Computed values

| Formula | Space group | System | experimental value | Method | Remark | Result |
|---|---|---|---|---|---|---|
| NiVF6 | P-1, No. 2 | - | - | r²SCAN+U | - | root-mean-square displacement of Ni along one axis at 0 K 0.041 Å; root-mean-square displacement of V along one axis at 0 K 0.038 Å; root-mean-square displacement of F along one axis at 0 K 0.063 Å |
| SrCd2Si2 | I4/mmm, No. 139 | - | - | DFT (r2SCAN) | - | E_f -0.25 eV atom⁻¹ |
| ordered Hg0.2Zn0.8Se(301) surface | C2, No. 5 | - | - | r²SCAN+rVV10 | - | surface ionization energy 5.86 eV |
| MgNi2Bi | P3, No. 143 | spin-paired calculation | - | r²SCAN+rVV10 | - | theoretical density 8.48 g/cm3; cohesion energy 3.64 eV atom⁻¹; electronic density of states at the Fermi level N(E_F) 1.068 per eV per atom |
| bixbyite In2O3(111) surface | - | top layer 3 O, then 3 O and 3 O, from the bulk band edges | surface electron affinity = 4.18 eV ((111) face, 300 K, photoemission) | hybrid DFT (HSE06) | - | E_vac − E_CBM 4.96 eV |
| CsLiMoF6 | C2, No. 5 | - | - | hybrid DFT (HSE06) | - | max abs(m) in Mo atomic spheres 1.09 μ_B |
| cubic CaF2 | - | O-F pair (O(F)–F(i)) | - | hybrid DFT (HSE06) | O_F–F_i(-2) is lower with its parts further apart | transition level ε(-1/-2) measured from the VBM 4.82 eV; transition level ε(-1/-2) measured down from the CBM 4.63 eV |
| Zr5ZnIn3 | P6_3/mcm, No. 193 | - | - | DFT (r2SCAN) | - | minimum zirconium–zinc bond distance d_min 2.78 Å; minimum zirconium–indium bond distance d_min 2.95 Å; smallest zirconium–zirconium separation d_min 2.97 Å |
| LaAgZnAs2 | P3m1 | electrons | - | HSE06 + spin-orbit coupling | - | peak thermoelectric power factor per relaxation time at 300 K 18 ×10¹⁰ W/(m K² s); peak thermoelectric power factor per relaxation time at 600 K 55 ×10¹⁰ W/(m K² s); peak thermoelectric power factor per relaxation time at 900 K 95 ×10¹⁰ W/(m K² s) |
| ScZr2Rh | I4/mmm, No. 139 | - | - | DFT (r2SCAN) | - | bulk resistivity times mean free path along the axis where the product is largest 19.7 ×10⁻¹⁶ Ω m² |
| half-Heusler HfNiSn | - | - | - | DFT (r2SCAN) | signs depend on the cell's orientation | electronic part of the linear electro-optic coefficient r41 1.63 pm/V |
| CaIn3Sn2 | Cmmm | - | - | DFT (r2SCAN) | - | orbital-resolved DOS at E_F for Ca 3d (eV⁻¹ per Ca atom) 0.41; orbital-resolved DOS at E_F for In 5s (eV⁻¹ per In atom) 0.12; orbital-resolved DOS at E_F for In 5p (eV⁻¹ per In atom) 0.38; orbital-resolved DOS at E_F for Sn 5s (eV⁻¹ per Sn atom) 0.11; orbital-resolved DOS at E_F for Sn 5p (eV⁻¹ per Sn atom) 0.48 |
| CuAu(101) on La2SiO5(−101) (X1 oxyorthosilicate structure) | - | - | - | r²SCAN+rVV10 | this method failed a lab check: a work of adhesion's change between two substrates | work of interfacial separation per unit area 0.85 J/m²; adhesion work (no more than twice the surface energy of the metal) 0.85 J/m²; equilibrium contact angle 113 degrees |
| LaTiSn3 | P6_3/mmc, No. 194 | - | - | DFT (r2SCAN) | - | computed band gap including spin-orbit coupling 0.00 eV |
| Be6Te5O | P31m, No. 157 | - | - | DFT (PBEsol) | - | hole effective mass (harmonic mean over directions) 0.353 mₑ; modulus of rigidity (Hill average) 45.85 GPa; modulus of elasticity (Hill average) 113.4 GPa; Γ-point frequency of the computational cell's topmost phonon branch 620.7 cm⁻¹; ΔH_mix relative to BeO (P63mc) and BeTe (P63mc) 178.9 meV/atom; ν_VRH 0.237 |
| Mg4RhPdSi2 | P-6m2 | - | - | DFT (r2SCAN) | - | reflectance dip wavelength 740 nm; reflectance R(λ_dip) 47 % |